Simulation summary

Formula & Symmetry & System & experiment & Functional & Remark & Bulk modulus K [GPa] \\
\hline
SrRhP & P2_13, No. 198 & - & - & r²SCAN & - & 95 \\
Y3FeB7 & Cmcm & - & - & r²SCAN & - & 169 \\
LaY2Cu & P4mm & - & - & LDA & - & 50 \\
PbCd2ZnSe4 & Pm, No. 6 & - & - & GGA-PBEsol & - & 34 \\
Ca2Ni3B6 & Cmmm, No. 65 & - & - & r²SCAN & - & 166 \\
Li2CdSiSe2Te2 & C2, No. 5 & - & - & GGA-PBEsol & - & 33 \\
CaSc2S4 & Cmcm & - & - & r²SCAN & - & 78 \\
TiIn3 & I4/mmm & - & - & HISS & - & 88 \\
ordered Hf0.5Zr1.5InC & P3m1, No. 156 & - & - & r²SCAN & - & 129 \\
La2Rh3Au & R-3m & - & - & r²SCAN & - & 137 \\
MoBe12 & I4/mmm, No. 139 & - & - & r²SCAN & - & 144 \\
CsMg2GaSe4 & I-42m, No. 121 & - & - & HSE & - & 36 \\
BeInAlS4 & I-4 & - & - & r2SCAN+rVV10 & - & 56 \\
CaSn2N2 & R-3m, No. 166 & - & - & r2SCAN+rVV10 & - & 46 \\
Hf2TaN4 & Fd-3m, No. 227 & - & - & r²SCAN & - & 249 \\
Mg2CoCr3S8 & R-3m, No. 166 & - & - & r²SCAN & - & 91 \\
YTiCo2 & P4/mmm, No. 123 & - & - & r²SCAN & - & 107 \\
CaPtBi & Pnma, No. 62 & - & - & r²SCAN & - & 78 \\
Hf2TaC2N & P6_3mc, No. 186 & - & - & r²SCAN & - & 286 \\
MnCo3Ga4 & P4/mmm, No. 123 & - & - & r²SCAN & - & 146 \\
ferric oxide & Ia-3, No. 206 & - & Fe2O3 (corundum, R-3c): bulk modulus = 206.6 GPa & r²SCAN & - & 199 \\
calcium stannate & Pnma, No. 62 & - & bulk modulus = 163 GPa (GdFeO3-type perovskite, isothermal, from high-pressure compression) & r²SCAN & - & 166 \\
Cs2KSb2Cl9 & P-3m1, No. 164 & - & - & r2SCAN+rVV10 & - & 16 \\
Au2ZnAl2 & Pmmn, No. 59 & - & - & PET-MAD-S 1.6 (machine-learned potential) & - & 106 \\
Ag2MnSiSe4 & I-42m, No. 121 & - & - & r2SCAN+rVV10 & - & 58 \\
Ti2TaWMo2Co2 & Pmm2, No. 25 & periodic 1/1 multilayer & - & EAM (force field) & doubtful: it relaxed to a cell whose proportions differ from the given one's by over 8% & 173 \\
SrAg5In & I-4m2 & - & - & r²SCAN & - & 71 \\
Ca2Ni3Ir & R-3m & - & - & r²SCAN & - & 122 \\
scheelite-type hafnium germanate & - & - & bulk modulus = 242 GPa (high-pressure angle-dispersive powder X-ray diffraction) & GGA-PBEsol & - & 231 \\
HfGeSe & P4/nmm & - & - & r2SCAN+rVV10 & - & 121 \\
Co4InO8 & C2/m, No. 12 & - & - & r2SCAN+U & - & 139 \\
Sc2PtSb & Amm2, No. 38 & - & - & r²SCAN & - & 102 \\